r²SCAN+rVV10 run on monoclinic HgPt4S5 (C2/c, no. 15) finished: crystal density = 9.77 g cm⁻³, energy relative to the most stable decomposition products = 25 meV atom⁻¹, cohesive energy = 4.51 eV atom⁻¹
r²SCAN+rVV10 run on K4OI2 (I4/mmm) finished: crystal density = 3.01 g cm⁻³, cohesive energy = 2.88 eV atom⁻¹
r²SCAN+rVV10 run on trigonal Pb2Fe(CN)6 (P-3, no. 147) finished: crystal density = 4.49 g cm⁻³, energy relative to the most stable decomposition products = 206 meV atom⁻¹, cohesive energy = 5.58 eV atom⁻¹
r²SCAN+U run on Cs2RbCoF6 (Fm-3m) finished: crystal density = 4.50 g cm⁻³, energy relative to the most stable decomposition products = -28 meV atom⁻¹
r²SCAN run on K2CoSiO4 (I-4) finished: crystal density = 3.33 g cm⁻³, energy relative to the most stable decomposition products = 6 meV atom⁻¹, cohesive energy = 5.00 eV atom⁻¹
r²SCAN+rVV10 run on rhombohedral LuSiSe3 (R-3, no. 148) finished: crystal density = 5.68 g cm⁻³, cohesive energy = 4.77 eV atom⁻¹
r²SCAN run on rhombohedral TbSc4S5 (R-3m, no. 166) finished: crystal density = 4.49 g cm⁻³, energy relative to the most stable decomposition products = 22 meV atom⁻¹, density of states at the Fermi level = 0.50 per eV per atom
GGA-PBEsol run on cubic PbPdO3 (Fd-3m, no. 227) finished: crystal density = 8.97 g cm⁻³, density of states at the Fermi level = 0.56 per eV per atom
r²SCAN run on Zr3Ti3MoSb2 (P-62m) finished: crystal density = 6.93 g cm⁻³, cohesive energy = 5.12 eV atom⁻¹, density of states at the Fermi level = 0.751 per eV per atom
r²SCAN run on rhombohedral NaLi2Pd3 (R3m, no. 160) finished: crystal density = 5.96 g cm⁻³, energy relative to the most stable decomposition products = 56 meV atom⁻¹, cohesive energy = 3.03 eV atom⁻¹, density of states at the Fermi level = 0.23 per eV per atom
r²SCAN run on monoclinic Pm4Lu2O9 (Cm, no. 8) finished: crystal density = 8.17 g cm⁻³
GGA-PBE run on orthorhombic LiB7 (Cmmm, no. 65) finished: crystal density = 2.11 g cm⁻³, energy relative to the most stable decomposition products = 164 meV atom⁻¹, cohesive energy = 5.63 eV atom⁻¹, density of states at the Fermi level = 0.32 per eV per atom
r²SCAN+D4 run on NbO2Br (Pnma) finished: crystal density = 4.85 g cm⁻³, energy relative to the most stable decomposition products = -9 meV atom⁻¹
r²SCAN+rVV10 run on orthorhombic RbCdAuS2 (Pcca, no. 54) finished: crystal density = 5.73 g cm⁻³, cohesive energy = 3.26 eV atom⁻¹
r²SCAN+rVV10 run on Na3AsS3 (R3c) finished: crystal density = 2.65 g cm⁻³, energy relative to the most stable decomposition products = 12 meV atom⁻¹, cohesive energy = 3.25 eV atom⁻¹; vs observed: Na3AsS3 (P213): density 2.47 g/cm³
r²SCAN+U run on rhombohedral Mn6WO12 (R-3, no. 148) finished: crystal density = 5.67 g cm⁻³, energy relative to the most stable decomposition products = 67 meV atom⁻¹
r²SCAN+rVV10 run on BiTaBr2F6 (C2) finished: crystal density = 5.95 g cm⁻³, energy relative to the most stable decomposition products = 23 meV atom⁻¹
GGA-PBE run on orthorhombic FePtSn (Amm2, no. 38) finished: crystal density = 11.73 g cm⁻³, energy relative to the most stable decomposition products = 252 meV atom⁻¹, cohesive energy = 4.67 eV atom⁻¹, density of states at the Fermi level = 0.59 per eV per atom
GGA-PBEsol run on akimotoite (MgSiO3) finished: crystal density = 3.773 g cm⁻³, nearest-neighbor distance averaged over all atoms = 1.818 Å, unit cell dimension a = 4.748 Å, lattice parameter c = 13.58 Å, average distance from Si to its 6 nearest neighbors = 1.803 Å; vs observed: density 3.81 g/cm³ (ilmenite type, from unit cell), a = 4.722, c = 13.56 Å (ilmenite, hexagonal setting, powder X-ray diffraction)
GGA-PBEsol run on hexagonal CaPd3Be2 (P6/mmm, no. 191) finished: crystal density = 7.10 g cm⁻³, density of states at the Fermi level = 0.27 per eV per atom
r²SCAN+rVV10 run on orthorhombic PtF4 (Cmce, no. 64) finished: crystal density = 7.71 g cm⁻³, energy relative to the most stable decomposition products = 72 meV atom⁻¹, cohesive energy = 3.32 eV atom⁻¹; vs observed: PtF4 (Fdd2): density 7.08 g/cm³
r²SCAN run on orthorhombic Hf2W3NiSi3 (Amm2, no. 38) finished: crystal density = 12.83 g cm⁻³, cohesive energy = 6.65 eV atom⁻¹, density of states at the Fermi level = 0.322 per eV per atom
GGA-PBEsol run on tetragonal TaZrC2 (P4/mmm, no. 123) finished: crystal density = 10.48 g cm⁻³, nearest-neighbor distance averaged over all atoms = 2.268 Å, unit cell dimension a = 3.216 Å, lattice parameter c = 4.536 Å, average distance from the Zr site to its 6 nearest neighbors = 2.272 Å
r²SCAN+rVV10 run on monoclinic KRe3O2N4 (Cm, no. 8) finished: crystal density = 7.65 g cm⁻³, energy relative to the most stable decomposition products = 148 meV atom⁻¹, cohesive energy = 5.59 eV atom⁻¹